Calculated properties

Q: What does MACE-MPA-0 (machine-learned potential) give for NaAgGeS3 in P21?
A: The shear modulus (Hill average) is 9.73 GPa, the Young's modulus (Hill average) is 26.72 GPa, the highest zone-centre vibration of the computed cell is 384.6 cm⁻¹, the Poisson's ratio (Hill average) is 0.372, the longitudinal speed of sound in a polycrystal is 3.769 km/s and the transverse speed of sound in a polycrystal is 1.700 km/s.

Task: estimate the PET-OMat-S (machine-learned potential) result for w-BN in P63mc (-0.8% biaxial strain in the (11-20) plane).
Answer: volume 5.9 Å³/atom
In experiments on unstrained BN (F-43m), the volume is 5.91 Å³/atom (diffraction).

Q: What does r2SCAN meta-GGA give for KLiMn2P2 in P4/nmm (element: Mn)?
A: The field gradient Vzz at Mn is 2.53 10²¹ V/m², the asymmetry η of the gradient at Mn is 0.11, the quadrupole coupling of ⁵⁵Mn is 20.22 MHz and the frequency of ⁵⁵Mn's highest NQR line is 6.05 MHz.

Q: What does SevenNet-0 (machine-learned potential) give for NbWC in P4/nmm?
A: The lowest optical phonon at the zone centre (negative if imaginary) is 104.4 cm⁻¹.